Pd$_{8}$AuBi$_{2}$ (Imm2, #44)
functional: DFT (r2SCAN)
DOS at E$_{F}$ with SOC: 0.54 per eV per atom

MgAu$_{3}$Zn (P2$_{1}$/m, #11)
functional: DFT (r2SCAN)
real part of the dielectric constant at a wavelength of 633 nm: -21
Im(ε) at 633 nm: 11

CuTe2Cl (P21/c)
functional: r2SCAN+rVV10
exfoliation energy: 21.3 meV/Å²
exfoliation energy per atom: 108 meV per atom
depth of the monolayer valence band maximum below the vacuum level: 5.21 eV

cubic ScAuSn (110)/cubic BP (110) junction
functional: r2SCAN+rVV10
interfacial work of separation: 1.91 J/m^2
minimum interfacial distance: 2.42 Å
interface dipole Δ: -1.09 eV

LuMoFe (Imma)
functional: DFT (PBEsol)
formation energy per atom: -0.02 eV atom⁻¹

Rb$_{2}$PuI$_{4}$Br$_{2}$ (C2/m, #12)
functional: r2SCAN+U
number of electrons in occupied 4p states per Rb atom: 6.0
VBM-referenced center of mass of the occupied Rb 4p partial DOS: -10.12 eV
number of electrons in occupied 6d states per Pu atom: 2.4
number of electrons in occupied 5f states per Pu atom: 5.0
VBM-referenced center of mass of the occupied Pu 5f partial DOS: -1.98 eV
number of electrons in occupied 5p states per I atom: 5.3

HfZr$_{2}$VS$_{8}$ (C222, #21)
functional: WC
electronic DOS in a window of about ±0.4 eV centered on the Fermi energy: 0.396 states/eV per atom
spin polarisation near the Fermi level: 67.42 %
maximum local spin moment: 1.226 μ_B

MoS$_{2}$ (P6$_{3}$/mmc, #194)
functional: HSE06+D3
formation energy per atom: -0.97 eV atom⁻¹
experimental value: formation enthalpy = -276 kJ/mol